DFT results

According to r2SCAN, BiGaO3 in Pm has a ΔEf of -1.67 eV/atom. At the r2SCAN+rVV10 level, amorphous Ge47Ga19Se34 (remark: a learned potential made the glass; this method failed its lab check; its conductivities tend to be low) shows a thermal conductivity at 100 K from Allen-Feldman theory of 0.237 W/m-K, a thermal conductivity at 150 K from Allen-Feldman theory of 0.262 W/m-K, a thermal conductivity at 200 K from Allen-Feldman theory of 0.273 W/m-K, a thermal conductivity at 250 K from Allen-Feldman theory of 0.278 W/m-K, a thermal conductivity at 400 K from Allen-Feldman theory of 0.284 W/m-K and a thermal conductivity at 500 K from Allen-Feldman theory of 0.286 W/m-K. At the r2SCAN level, CaAs in P-62m shows a volume per atom of 26.4 Å³/atom. When CaAs (P-62m) is measured, the volume is 26.39 Å³/atom (diffraction). According to r2SCAN with HSE06 band edges, Co(Pt) in CdPtGeO5 in C2/c (μi fixed by the host's decomposition phases) has a formation energy (EF = Eg/2) of -0.17 eV. According to HSE06, ordered Cu2Si0.75Ge0.25 in I4mm has a N(E) within ~0.4 eV of EF of 0.248 states/eV per atom. According to HSE06, AcGaRuO6 in P-31c has a calculated energy gap of 1.52 eV. According to PET-OMAD-S (machine-learned potential), In3Ga3P2As4 in P3m1 has a ΔEf of -0.24 eV/atom. At the r2SCAN level, ZrTiGe2O8 in Immm (under 5 GPa pressure) (remark: without LO-TO splitting) shows a maximum zone-center phonon frequency (no LO-TO splitting) of 858 cm^-1. At the r2SCAN+U level, Ce4RhBr5 in C2/m shows a Bader volume averaged over Ce sites of 24.0 Å3, a Bader volume averaged over Rh sites of 32.6 Å3 and a Bader volume averaged over Br sites of 37.8 Å3. According to r2SCAN with spin–orbit coupling, Bi3ScS6 in P21/m (remark: The undoped crystal's own electrons and holes change the coefficient by 10 μV/K or more up to 10¹⁹ per cm³ at 900 K, and the second set's often at heavier doping and lower temperature too. Those values hang on the gap, and on giving electrons and holes the same relaxation time. r2SCAN usually makes a gap too narrow. HSE06 gives these bands a gap of 1.07 eV) has an intrinsic conductivity normalised by the scattering time τ along the axis of highest σ at 600 K of 0.0036 ×10¹⁸ per Ω m s, an intrinsic conductivity normalised by the scattering time τ along the axis of highest σ at 900 K of 0.068 ×10¹⁸ per Ω m s, a relaxation-time-normalized conductivity at 600 K (undoped, second-highest principal value) of 0.0022 ×10¹⁸ per Ω m s, a relaxation-time-normalized conductivity at 900 K (undoped, second-highest principal value) of 0.049 ×10¹⁸ per Ω m s, an undoped electrical conductivity over relaxation time along the third principal axis at 600 K of 0.0016 ×10¹⁸ per Ω m s and an undoped electrical conductivity over relaxation time along the third principal axis at 900 K of 0.029 ×10¹⁸ per Ω m s. At the r2SCAN+rVV10 level, AgAlTe2 (101) with a ZrGe2 (001) overlayer (remark: this method failed a lab check: work of separation) shows an interface separation energy of 0.844 J/m². At the r2SCAN+D3 level, S0.588Ge0.3Te0.112 glass (remark: a learned potential made the glass) shows a formation energy E_f of -0.218 eV/atom. At the r2SCAN level, a (110)-oriented Ta3Cr surface in P4/mmm (slab thickness = 6.7 Å) shows a N(E) within ~0.2 eV of EF of 1.211 states/eV per atom. At the HSE06 level, Cr(Ti) in Pb2Ti3O8 in C2/m (4h position, fractional coordinates 0, 0.26, 0.5) shows a trap level Et − Ev (+/0) of 0.02 eV, a trap depth Ec − Et (+/0) of 2.79 eV, a trap level Et − Ev (0/−) of 0.51 eV and a trap depth Ec − Et (0/−) of 2.31 eV. According to MS-B86bl, C5H12O4 in I-4 has a calculated Eg (direct) of 5.990 eV. At the r2SCAN level, Ca6Mg2O in Fm-3m shows an electrical resistivity due to phonon scattering at 300 K in the direction of highest conductivity (r²SCAN plus any spin-orbit coupling correction) of 34.81 μΩ·cm.